L12 Mn3Pt (uniaxially strained by -1.2% along [110]) was studied in PBEsol (remark: doubtful), where its net magnetization equals 0.27 μB per atom. The (110) surface of Eu2RuH6 (space group Fm-3m) (5.2 Å film) was studied in HSE06, where its net magnetization equals 1.56 μB per atom. NiPd4In (space group Cmmm) was studied in r²SCAN, where its net magnetization equals 0.19 μB per atom. L10 CoPt (space group P4/mmm) (-0.75% biaxial strain in the (001) plane) was studied in PBEsol, where its net magnetization equals 1.09 μB per atom. In experiments on unstrained CoPt (P4/mmm), the net moment is 1.2 μB/atom. A slab cut parallel to the (001) plane of Y6Ru5Ag (roughly 7 Å in thickness, a {110} face of the cubic parent, outermost ruthenium substituted with iron) was studied in r²SCAN, where its net magnetization equals 0.59 μB per atom. TlAg4S3 (space group P4/mmm) was studied in r²SCAN, where its net magnetization equals 0.00 μB per atom. Within r²SCAN, Na3Ag4F8 (space group C2/m) is found to have a net magnetization of 0.04 μB per atom. Within r2SCAN-L, FeCo5Ga2 (space group I4/mmm) is found to have a net magnetization of 1.21 μB per atom. SrCu2(BO3)2 (space group I-42m) was studied in r²SCAN, where its net magnetization equals 0.00 μB per atom. RbTlCo2Br6 (space group C2/c) was studied in r2SCAN+U+rVV10, where its net magnetization equals 0.00 μB per atom. Within r²SCAN, Sc6NiSe2 (space group P-62m) is found to have a net magnetization of 0.15 μB per atom. V4O5F7 (space group P1) was studied in r2SCAN+rVV10 (remark: the magnetic order is undecided), where its net magnetization equals 0.19 μB per atom. Within r²SCAN, Sc3Mn2RhGe3 (space group Amm2) is found to have a net magnetization of 0.00 μB per atom. Within r²SCAN, PdPtSbO6 (space group C2/c) is found to have a net magnetization of 0.00 μB per atom. Within r²SCAN, AgCu3Cr8Se16 (space group R3m) is found to have a net magnetization of 0.75 μB per atom. Ag2ZnBe3Al2Te8 (space group P1) was studied in r2SCAN+rVV10, where its net magnetization equals 0.00 μB per atom. NpI3Cl (space group Cmcm) was studied in r2SCAN+rVV10, where its net magnetization equals 0.00 μB per atom. Within HSE06, NaMnSb (space group P4/nmm) (uniaxially strained by -1.5% along [100]) is found to have a net magnetization of 0.00 μB per atom. Within HSE06, Ag3TaS4 (space group P-43m) is found to have a net magnetization of 0.00 μB per atom. ZnCr3O(PO4)3 (space group P21/m) was studied in r2SCAN+U, where its net magnetization equals 0.15 μB per atom. Within r²SCAN, Co4Ni7Cu (space group P-3m1) is found to have a net magnetization of 1.03 μB per atom. monoclinic NiWO4 (+1.5% biaxial strain parallel to (010), zero out-of-plane strain) was studied in PBEsol (remark: not the ground state), where its net magnetization equals 0.33 μB per atom. Na3AgPdPtSe4 (space group Pmn21) was studied in r2SCAN+rVV10, where its net magnetization equals 0.00 μB per atom. LaScGe (space group P4/nmm) was studied in r²SCAN, where its net magnetization equals 0.58 μB per atom. UHSBr (space group R3m) was studied in r2SCAN+rVV10, where its net magnetization equals 0.50 μB per atom. WCo2Ir (space group Cmcm) was studied in r²SCAN, where its net magnetization equals 0.00 μB per atom. Gd(NO3)(OH)2 (space group P21) was studied in r2SCAN+rVV10, where its net magnetization equals 0.00 μB per atom. Within r2SCAN-L, Ba3Fe2CuO8 (space group Pmmm) is found to have a net magnetization of 0.55 μB per atom. Ba6Ga2Sb (space group Immm) was studied in r²SCAN, where its net magnetization equals 0.00 μB per atom. SrSc18Hf5N24 (space group I4/mmm) was studied in r²SCAN, where its net magnetization equals 0.00 μB per atom. Within r²SCAN, BaPdSi3 (space group I4mm) is found to have a net magnetization of 0.00 μB per atom. Sc2MgSn (space group P4/mmm) was studied in r²SCAN, where its net magnetization equals 0.00 μB per atom.